Computed values

| Crystal | Symmetry | System | Functional | Remark | Result | experimental value |
|---|---|---|---|---|---|---|
| cubic ZrOS (210) | - | outermost layer O, subsurface O and S, from the bulk band edges | r2SCAN | - | valence band maximum below the vacuum level 6.71 eV | - |
| CrVTe4 | P-6m2 | - | r2SCAN+rVV10 | - | formation energy per atom -0.32 eV/atom | - |
| AgScHfS$_{4}$ | Imma | electrons in the conduction band | r2SCAN with spin–orbit coupling | The undoped crystal's own electrons and holes change the coefficient by 10 μV/K or more up to 10¹⁸ per cm³ at 900 K, and the second set's often at heavier doping and lower temperature too. Those values hang on the gap, and on giving electrons and holes the same relaxation time. r2SCAN usually makes a gap too narrow. HSE06 gives these bands a gap of 1.55 eV | Seebeck coefficient (1e+18 cm⁻³ doping, 600 K) -533 μV/K; Seebeck coefficient (1e+19 cm⁻³ doping, 600 K) -341 μV/K; Seebeck coefficient (1e+20 cm⁻³ doping, 600 K) -185 μV/K; Seebeck coefficient (1e+21 cm⁻³ doping, 600 K) -85 μV/K | - |
| Y$_{3}$ZrIr$_{8}$ | R3m | - | r2SCAN | - | free-carrier plasma energy without interband screening 2.98 eV; smallest principal value of unscreened ħω_p 2.93 eV; ħω of the lowest plasmon 15.24 eV; localized surface plasmon resonance quality factor −ε$_{1}$/ε$_{2}$ at 633 nm 0.18; α$_{s}$ (opaque sample) 34 %; VLT (10 nm film) 11 % | - |
| Ni$_{7}$Ge$_{8}$ | P2/m | - | r2SCAN | - | shear modulus of elasticity 67.8 GPa; E 176 GPa; negative ratio of transverse to axial strain 0.30; density ρ 8.05 g/cc; bulk modulus 144 GPa; universal anisotropy factor A$_{U}$ 0.35 | - |
| LiRhSn$_{4}$ | I4/mcm | - | r2SCAN | - | volume per atom 20.9 Å³ per atom | volume = 20.55 Å³/atom (diffraction) |
| titanite-type CaAlSiO$_{4}$F | - | Ce substitutional on Ca | r2SCAN with HSE06 band edges | - | ZPL position for electron capture by a center of charge +2 5.34 eV; relaxation energy for electron capture in charge state +2 1.05 eV; mean phonon energy of the q → q − 1 electron-capture transition with q = +2 82 meV; lower limit of the Huang-Rhys parameter for electron capture at q = +2 12.8; classical nonradiative multiphonon (NMP) barrier for electron capture in charge state +2 4.37 eV; emission peak energy for radiative electron capture in charge state +2 4.29 eV | - |
| Ba3SmInS6 | R-3c | at 300 K | r2SCAN+rVV10 | - | κ$_{L}$ along a in a single 100 nm grain 1.2 W/mK; lattice contribution to the thermal conductivity along b within one grain of size 100 nm 1.2 W/mK; lattice thermal conductivity along the c axis within a single 100 nm grain 1.7 W/mK | - |